Computed values

Calculations on ZrPt₂Cu (I4/mmm) with HSE yield a mean atomic volume of 15.6 Å³ per atom.
Calculations on Ce₃Cu₄Ge₄ (Immm) with r²SCAN yield a mean atomic volume of 18.9 Å³ per atom.
With r²SCAN, we obtain for Cd2Zn3In2Ga3As5S5 (Pmm2) a mean atomic volume of 23.3 Å³ per atom.
Measurements on InI (Cmcm) find a volume of 37.35 Å³/atom (diffraction). Calculations on indium monoiodide (InI) (Cmcm) with r²SCAN yield a mean atomic volume of 37.8 Å³ per atom.